{"compound": "NaBeAs", "space_group": "P63/mmc", "system": "B substituting for Be, 1 in 8", "method": "HSE06 hybrid DFT", "remark": "doubtful: the run may have ended in a false, metastable or unconverged electronic or spin state", "calculated largest spacing between adjacent energy levels near the Fermi level [eV]": 0.809, "calculated energy gap between occupied and unoccupied states [eV]": 0.000, "total magnetic moment per cell [Bohr magnetons]": 0.500, "maximum atom-resolved spin moment [Bohr magnetons]": 0.132}
{"compound": "AlAs", "system": "Sb_As center, 1 in every 16 substituted", "method": "HSE06@PBE", "calculated largest spacing between adjacent energy levels near the Fermi level [eV]": 1.954, "calculated energy gap between occupied and unoccupied states [eV]": 1.954, "experiment": "undoped AlAs (zinc blende, F-43m): band gap 2.2 eV (300 K)"}
{"compound": "ordered BaHf₀.₅Zr₀.₅O₃", "space_group": "P4/mmm", "system": "Ni_Zr center, 1 in every 4 substituted", "method": "optB88-vdW", "calculated largest spacing between adjacent energy levels near the Fermi level [eV]": 2.143, "calculated energy gap between occupied and unoccupied states [eV]": 0.344}
{"compound": "monoclinic HfO₂", "space_group": "P2₁/c", "system": "Nb_Hf center, dopant: Nb, 12.5%", "method": "HSE06@PBE", "calculated largest spacing between adjacent energy levels near the Fermi level [eV]": 3.599, "calculated energy gap between occupied and unoccupied states [eV]": 1.462, "total magnetic moment per cell [Bohr magnetons]": 1, "maximum atom-resolved spin moment [Bohr magnetons]": 0.675, "experiment": "undoped HfO2 (monoclinic, P21/c): band gap 5.8 eV"}
{"compound": "ordered Ba₀.₅Sr₀.₅TiO₃", "space_group": "Amm2", "method": "HSEsol", "calculated largest spacing between adjacent energy levels near the Fermi level [eV]": 3.200, "calculated energy gap between occupied and unoccupied states [eV]": 3.200, "experiment": "Ba0.5Sr0.5TiO3 (alloy, Pm-3m): optical gap 3.2 eV (film, spin-coated at 8000 rpm on Si, annealed at 850 C, Tauc plot from reflectance)"}
{"compound": "SrBr₂", "space_group": "Pnma", "system": "neutral V_Br center (3-fold site), 24-site supercell", "method": "RPBE", "calculated largest spacing between adjacent energy levels near the Fermi level [eV]": 4.000, "calculated energy gap between occupied and unoccupied states [eV]": 0.000}
{"compound": "ordered YGa₀.₅Al₀.₅N₂", "space_group": "P2/m", "method": "DFT (PBE)", "calculated largest spacing between adjacent energy levels near the Fermi level [eV]": 1.089, "calculated energy gap between occupied and unoccupied states [eV]": 1.089}
{"compound": "Zn₄CdMgO₆", "space_group": "Cm", "system": "neutral V_Zn center (site 3 of 4), 36-site supercell", "method": "HSEsol", "calculated largest spacing between adjacent energy levels near the Fermi level [eV]": 1.637, "calculated energy gap between occupied and unoccupied states [eV]": 0.000, "total magnetic moment per cell [Bohr magnetons]": 2, "maximum atom-resolved spin moment [Bohr magnetons]": 0.494}
{"compound": "MgO", "space_group": "F-43m", "system": "In substituting for Mg, 1 in 16", "method": "DFT (PBEsol)", "calculated largest spacing between adjacent energy levels near the Fermi level [eV]": 2.670, "calculated energy gap between occupied and unoccupied states [eV]": 0.000, "experiment": "undoped MgO (Fm-3m): band gap 7.7 eV (approximate)"}
{"compound": "In2Al4NP5", "space_group": "P1", "method": "r2SCANh", "calculated largest spacing between adjacent energy levels near the Fermi level [eV]": 0.805, "calculated energy gap between occupied and unoccupied states [eV]": 0.805}
{"compound": "SnGe₂O₆", "space_group": "C2", "system": "Ag_Sn center, 1 in every 4 substituted", "method": "r2SCAN+D3(BJ)-ATM", "calculated largest spacing between adjacent energy levels near the Fermi level [eV]": 1.618, "calculated energy gap between occupied and unoccupied states [eV]": 0.885}
{"compound": "γ-MgH₂", "space_group": "Pbcn", "method": "PBE+D3", "calculated largest spacing between adjacent energy levels near the Fermi level [eV]": 3.662, "calculated energy gap between occupied and unoccupied states [eV]": 3.662}
{"compound": "TlAgTe", "space_group": "Pnma", "method": "HSE06@PBE", "calculated largest spacing between adjacent energy levels near the Fermi level [eV]": 1.100, "calculated energy gap between occupied and unoccupied states [eV]": 1.100}
{"compound": "Si₂GeN₄", "space_group": "P2₁/m", "method": "HSE06@PBE", "calculated largest spacing between adjacent energy levels near the Fermi level [eV]": 5.002, "calculated energy gap between occupied and unoccupied states [eV]": 5.002}
{"compound": "ordered In₀.₂₅Ga₀.₇₅Se₀.₇₅S₀.₂₅", "space_group": "P3m1", "system": "Sb_Se center (site 3 of 3), 1 in every 12 substituted", "method": "HSE06 hybrid DFT", "remark": "doubtful", "calculated largest spacing between adjacent energy levels near the Fermi level [eV]": 0.745, "total magnetic moment per cell [Bohr magnetons]": 0.500, "maximum atom-resolved spin moment [Bohr magnetons]": 0.122}
{"compound": "GeSi₅", "space_group": "P3m1", "method": "PBE0", "calculated largest spacing between adjacent energy levels near the Fermi level [eV]": 1.679, "calculated energy gap between occupied and unoccupied states [eV]": 1.679}
{"compound": "Be₂KBO₃F₂", "space_group": "R32", "system": "neutral Oᵢ center, 36-site supercell", "method": "DFT-LDA", "calculated largest spacing between adjacent energy levels near the Fermi level [eV]": 3.822, "calculated energy gap between occupied and unoccupied states [eV]": 3.822, "experiment": "undoped Be2KBO3F2 (R32): optical gap 8.43 eV (UV absorption edge)"}
{"compound": "MgRh2O4", "space_group": "I41/amd", "method": "HSE06 hybrid DFT", "calculated largest spacing between adjacent energy levels near the Fermi level [eV]": 3.104, "calculated energy gap between occupied and unoccupied states [eV]": 3.104}
{"compound": "alpha-quartz SiO₂", "space_group": "P3₂21", "method": "HSE06@PBE", "calculated largest spacing between adjacent energy levels near the Fermi level [eV]": 7.673, "calculated energy gap between occupied and unoccupied states [eV]": 7.673, "experiment": "band gap 9.0 eV (quartz, approximate)"}
{"compound": "Cd₃S₂Se", "space_group": "P3m1", "method": "HSE06@PBE", "calculated largest spacing between adjacent energy levels near the Fermi level [eV]": 1.643, "calculated energy gap between occupied and unoccupied states [eV]": 1.643}
{"compound": "Ge₅Si₇", "space_group": "Cm", "method": "DFT (PBEsol)", "calculated largest spacing between adjacent energy levels near the Fermi level [eV]": 0.471, "calculated energy gap between occupied and unoccupied states [eV]": 0.471}
{"compound": "layered MnLi₂O₃", "space_group": "C2/m", "system": "neutral V_Li center (site 3 of 3), 36-site supercell", "method": "r2SCAN meta-GGA", "remark": "doubtful: the moment doesn't fit the electron count, so bands are partly filled on this k-mesh", "calculated largest spacing between adjacent energy levels near the Fermi level [eV]": 2.452, "calculated energy gap between occupied and unoccupied states [eV]": 0.000, "experiment": "undoped MnLi2O3 (C2/m): optical gap 2.03 eV (roughly, at an unstated temperature, from the optical absorption edge)"}
{"compound": "ordered W₀.₅Mo₀.₅Se₂", "space_group": "P-6m2", "method": "RPBE", "calculated largest spacing between adjacent energy levels near the Fermi level [eV]": 0.944, "calculated energy gap between occupied and unoccupied states [eV]": 0.944, "experiment": "W0.5Mo0.5Se2 (monolayer, P63/mmc): optical gap 1.65 eV (monolayer, 12 K, photoluminescence)"}
{"compound": "Ag₂KPS₄", "space_group": "I-42m", "method": "r2SCAN+D3(BJ)", "calculated largest spacing between adjacent energy levels near the Fermi level [eV]": 1.714, "calculated energy gap between occupied and unoccupied states [eV]": 1.714, "experiment": "optical gap 2.92 eV (at an unstated temperature, from a Tauc plot)"}
{"compound": "ordered YSc₀.₅Ga₀.₅N₂", "space_group": "R3m", "method": "r2SCAN meta-GGA", "calculated largest spacing between adjacent energy levels near the Fermi level [eV]": 0.961, "calculated energy gap between occupied and unoccupied states [eV]": 0.961}
{"compound": "ordered AlSe₀.₇₅S₀.₂₅", "space_group": "P3m1", "method": "PBE+D3(BJ)", "calculated largest spacing between adjacent energy levels near the Fermi level [eV]": 1.131, "calculated energy gap between occupied and unoccupied states [eV]": 1.131}
{"compound": "CuPt-ordered Ga₀.₅Al₀.₅As", "method": "HSE06+D3(BJ)", "calculated largest spacing between adjacent energy levels near the Fermi level [eV]": 1.829, "calculated energy gap between occupied and unoccupied states [eV]": 1.829}
{"compound": "willemite-II Si₃N₄", "space_group": "I-43d", "system": "neutral V_Si center, 28-site supercell", "method": "DFT-LDA", "calculated largest spacing between adjacent energy levels near the Fermi level [eV]": 3.288, "calculated energy gap between occupied and unoccupied states [eV]": 0.000, "experiment": "undoped Si3N4 (amorphous): band gap 5.0 eV (298 K)"}
{"compound": "Mo2Se3Te", "space_group": "Pmm2", "method": "PBE+D3(BJ)", "calculated largest spacing between adjacent energy levels near the Fermi level [eV]": 0.683, "calculated energy gap between occupied and unoccupied states [eV]": 0.683, "experiment": "Mo2Se3Te (alloy, P63/mmc): optical gap 1.42 eV (1 layer, photoluminescence peak)"}
{"compound": "Sc2Ge2S5", "system": "As substituting for S (next to 6 Ge) in a sheet, 20% As", "method": "DFT (PBEsol)", "calculated largest spacing between adjacent energy levels near the Fermi level [eV]": 0.226, "calculated energy gap between occupied and unoccupied states [eV]": 0.000}
{"compound": "Ge₂SiN₄", "space_group": "Cc", "system": "neutral Si_Ge center (site 2 of 2), 28-site supercell", "method": "DFT (PBE)", "calculated largest spacing between adjacent energy levels near the Fermi level [eV]": 2.371, "calculated energy gap between occupied and unoccupied states [eV]": 2.371}
{"compound": "ordered Hg₀.₂₅Zn₀.₇₅S", "space_group": "P-4m2", "system": "Bi_S center (next to 4 Zn), at a (001) biaxial strain of +1.2% (ordered structure's axes), site fraction 1/16", "method": "HSE06+D3(BJ)", "calculated largest spacing between adjacent energy levels near the Fermi level [eV]": 0.487, "calculated energy gap between occupied and unoccupied states [eV]": 0.000, "maximum atom-resolved spin moment [Bohr magnetons]": 0.189}